First-principles data

r²SCAN + SOC predicts that electron carriers in orthorhombic potassium phosphide (K4P3) in Cmcm (remark: The undoped crystal's own electrons and holes change the coefficient by 10 μV/K or more up to 10²⁰ per cm³ at 300 K, up to 10²¹ at 600 K and up to 10²¹ at 900 K, and the second set's often at heavier doping and lower temperature too. Those values, of which some even have their sign reversed, hang on the overlap, and on giving electrons and holes the same relaxation time. r2SCAN can close a real gap. HSE06 gives these bands no gap) has a thermopower at room temperature for a doping level of 1e+21 cm⁻³ of 2 uV/K.

r²SCAN gives monoclinic Ti-Ni-Al compound Ti4Ni2Al5 in P2/m a Ti 3d contribution to N(E_F) in states per eV per Ti atom of 0.87, a Ni 3d contribution to N(E_F) in states per eV per Ni atom of 0.42 and an Al 3p contribution to N(E_F) in states per eV per Al atom of 0.17.

r²SCAN+rVV10 gives orthorhombic potassium lanthanum manganese telluride (KLaMnTe3) in Cmcm an electron mass parallel to the c-axis of 2.3 mₑ, an electron effective mass along the a axis of 2.6 mₑ and a m_e* along b of 6.7 mₑ.

r²SCAN predicts that the (10-10) stillwellite-type BaBPO5 surface has a surface ionization energy of 6.71 eV.

r²SCAN gives cubic Sr-Hg compound SrHg in Pm-3m (remark: metallic, and in good metals electrons carry most of the heat) a ratio of bulk to shear moduli (K/G) of 1.85, a longitudinal wave velocity of 2.71 km s⁻¹, a shear-wave speed c_s of 1.52 km s⁻¹, a Debye velocity of 1.69 km s⁻¹, a Debye characteristic temperature of 160 K and a minimum lattice thermal conductivity κ_min of 0.32 W/m-K.

r²SCAN predicts that anatase TiO2 has a cell volume per atom of 11.5 Å^3/atom. Measurements on it find a volume of 12.01 Å³/atom (diffraction).

r²SCAN gives Ca3Mn2Cu2As4 in P-3m1 a minimum copper–arsenic bond distance d_min of 2.41 Å, a minimum manganese–arsenic bond distance d_min of 2.52 Å and a minimum calcium–arsenic bond distance d_min of 3.02 Å.

HSE06 predicts that monoclinic dysprosium tungsten oxide (Dy2WO6) in C2/c (remark: 4f levels left out) has a theoretical E_g of 4.00 eV.

r²SCAN+U gives triclinic MgCrVP2O10H2 in P-1 an average spin moment per Cr atom including induced moments of 3 μ_B and an average spin moment per V atom including induced moments of 2 μ_B.

HSE06 gives monoclinic barium cerium chromium nitride (BaCeCrN4) in P21/m a theoretical minimum direct band gap of 2.37 eV and a theoretical band gap with SOC of 2.26 eV.

r²SCAN predicts that orthorhombic Sc-Ru-In compound Sc8Ru2In in Imm2 has a (ρλ)_max (worst transport axis) of 63.0 ×10⁻¹⁶ Ω m².

r²SCAN+U gives the (11-20) rhombohedral Rb3CrO6H6 surface in R-3c (terminated by 2 Rb over 2 O) an outward displacement of the outermost Rb atoms relative to the slab centre of -0.24 Å.

r²SCAN predicts that orthorhombic Sr-Ag-Al compound Sr6Ag2Al in Fmmm has a (ρλ)_max (worst transport axis) of 48.3 ×10⁻¹⁶ Ω m².

r²SCAN with HSE06 band edges predicts that a missing B atom in tetragonal Hg2CuBS4 in I-4 (in the growth environment that most promotes this defect) has a charge-state +3 formation energy (E_F at the VB maximum) of 1.75 eV, a charge-state +1 formation energy (E_F at the VB maximum) of 1.76 eV, a charge-state -1 formation energy (E_F at the VB maximum) of 2.84 eV and a charge-state -3 formation energy (E_F at the VB maximum) of 4.65 eV.

r²SCAN gives orthorhombic ZrTa2B4Bi2 in Immm a cell volume per atom of 15.7 Å^3/atom.

r²SCAN + SOC gives holes in the valence band of orthorhombic AlSbO4 in Cmmm a thermopower at 600 K for a doping level of 1e+18 cm⁻³ of 626 uV/K, a thermopower at 600 K for a doping level of 1e+19 cm⁻³ of 429 uV/K, a thermopower at 600 K for a doping level of 1e+20 cm⁻³ of 237 uV/K and a thermopower at 600 K for a doping level of 1e+21 cm⁻³ of 88 uV/K.

r²SCAN+U predicts that monoclinic Cr2MgCuBa2F14 in C2/c has an electric field gradient (EFG) V_zz at chromium nuclei of -2.13 ×10²¹ V/m², a Cr quadrupolar asymmetry parameter η_Q of 0.32, a Cr quadrupolar coupling constant C_Q (absolute value) of 7.73 MHz and a highest-frequency Cr NQR line of 3.93 MHz.

r²SCAN+U predicts that orthorhombic nickel palladium oxide (NiPd3O6) in Cmmm has a bandgap pressure coefficient α_P of 1.2 meV/GPa, a theoretical band-gap deformation potential dE_g/d ln V of -0.25 eV, a theoretical direct band gap deformation potential ∂E_g,dir/∂ln V of -0.18 eV, a logarithmic volume derivative of the magnetic moment of 0.02 and a B of 203 GPa.

r²SCAN gives tetragonal potassium lead mercury fluoride (K2PbHgF6) in P4mm an avg. Bader vol. (K) of 22.4 Å^3, an avg. Bader vol. (Pb) of 23.3 Å^3, an avg. Bader vol. (Hg) of 19.4 Å^3 and an avg. Bader vol. (F) of 17.6 Å^3.

r²SCAN predicts that Mn2Rh3Ge in P-3m1 has a formation energy of -0.57 eV atom⁻¹.

optB88-vdW predicts that orthorhombic gadolinium scandium sulfide (GdScS3) in Pnma has a formation energy of -2.19 eV atom⁻¹.

HSE06 gives monoclinic platinum tin sulfide (PtSnS4) in P2/m an optical permittivity ε_opt of 8.62, a refractive index n of 2.94, a linear birefringence of 0.830, a reflectance in the transparent region below the gap of 0.242 and an electronic contribution to the polarizability of 21.5 Å³ per formula unit.

r²SCAN gives tetragonal scandium chromium indium carbide (Sc2CrInC) in P4/mmm a DOS at the Fermi level of 0.40 per eV per atom.

r²SCAN predicts that tetragonal Fe-Pt compound Fe5Pt in P4/mmm has an electronic density of states N(E_F) with SO coupling of 0.58 per eV per atom and an E_coh (SOC) of 4.82 eV atom⁻¹.